DFT results

According to HSE, CaGeSe$_{2}$ in R$\bar{3}$m, No. 166 has a calculated minimum direct energy gap of 1.94 eV.

According to r²SCAN+rVV10, C$_{14}$H$_{16}$N$_{2}$O$_{5}$S in P$\bar{1}$, No. 2 has a calculated minimum direct energy gap of 3.22 eV.

According to HSE, RaBa(O$_{2}$)$_{2}$ in P4/nmm, No. 129 has a calculated minimum direct energy gap of 3.92 eV.

According to HSE, Y$_{3}$GeO$_{7}$ in C222$_{1}$, No. 20 has a calculated minimum direct energy gap of 1.64 eV.

At the HSE06+D3 level, SrSeO3 in Pnma shows a calculated minimum direct energy gap of 5.43 eV, a crystallographic density D$_{x}$ of 4.82 g/cm³ and a signed distance to the hull of all other phases (positive above) of -131 meV atom⁻¹.

According to HSE, YAg$_{2}$Cl$_{5}$ in C2/c, No. 15 has a calculated minimum direct energy gap of 4.39 eV and a calculated E$_{g}$^SOC of 4.18 eV.

According to r²SCAN, GaCrV3Se8 in R3m has a calculated minimum direct energy gap of 0.24 eV.

According to HSE, Rb$_{2}$ZrF$_{6}$ (rubidium hexafluorozirconate) in Cmcm, No. 63 has a calculated minimum direct energy gap of 8.16 eV and a calculated E$_{g}$^SOC of 8.15 eV.

At the HSE level, CsMgCl$_{3}$ (cesium magnesium chloride) in P6$_{3}$/mmc, No. 194 shows a calculated minimum direct energy gap of 6.80 eV. In the lab, it shows a band gap of 8.5 eV.

At the HSE level, CrTeI in P3m1, No. 156 shows a calculated minimum direct energy gap of 1.68 eV and a calculated E$_{g}$^SOC of 0.64 eV.

According to HSE, C$_{9}$H$_{21}$AuBr$_{5}$P in Cc, No. 9 has a calculated minimum direct energy gap of 2.74 eV, a calculated E$_{g}$^SOC of 2.67 eV and a calculated direct band gap with SOC of 2.69 eV.

At the r²SCAN+U level, Li$_{2}$CdPuCl$_{8}$ in P2/m, No. 10 shows a calculated minimum direct energy gap of 1.30 eV and a calculated E$_{g}$^SOC of 1.42 eV.

At the HSE level, Tl4HgCl4 in I4/m shows a calculated minimum direct energy gap of 2.72 eV, a calculated E$_{g}$^SOC of 2.32 eV and a calculated direct band gap with SOC of 2.56 eV.

According to HSE, RbNpTeSe in R3m, No. 160 has a calculated minimum direct energy gap of 1.82 eV.

At the HSE level, Sr$_{2}$Fe$_{2}$O$_{5}$ in Fmmm, No. 69 shows a calculated minimum direct energy gap of 3.31 eV. In experiments on Sr2Fe2O5 (Ima2), the band gap is 2.0 eV (film, optical transmission edge).

At the HSE level, NaLaTi$_{2}$O$_{6}$ (sodium lanthanum titanate) in R32, No. 155 shows a calculated minimum direct energy gap of 3.71 eV.

According to PBE0, Rb$_{2}$In$_{2}$(Te$_{4}$O$_{10}$)(TeO$_{3}$)$_{2}$ in P$\bar{1}$, No. 2 (structure relaxed at the r²SCAN level) has a calculated minimum direct energy gap of 5.14 eV.

At the HSE level, Ba2YFeO5 in P21/c shows a calculated minimum direct energy gap of 4.39 eV.

According to HSE, BaCeCuSe$_{3}$ in Cmcm, No. 63 has a calculated minimum direct energy gap of 2.24 eV.

At the r²SCAN+U level, K2MnCl4·2H2O in I-42m shows a calculated minimum direct energy gap of 4.35 eV.

At the HSE level, LaYbO$_{3}$ (lanthanum ytterbium oxide) in Pnma, No. 62 shows a calculated minimum direct energy gap of 5.01 eV.

According to r²SCAN+rVV10, InAlCl6 in C2 has a calculated minimum direct energy gap of 4.48 eV.

At the HSE level, CsRb$_{2}$At$_{3}$ in P$\bar{3}$m1, No. 164 shows a calculated minimum direct energy gap of 4.00 eV, a calculated E$_{g}$^SOC of 3.09 eV and a calculated direct band gap with SOC of 3.09 eV.

According to HSE, ordered GeTe$_{0.5}$Se$_{0.5}$ in R$\bar{3}$m, No. 166 has a calculated minimum direct energy gap of 0.53 eV.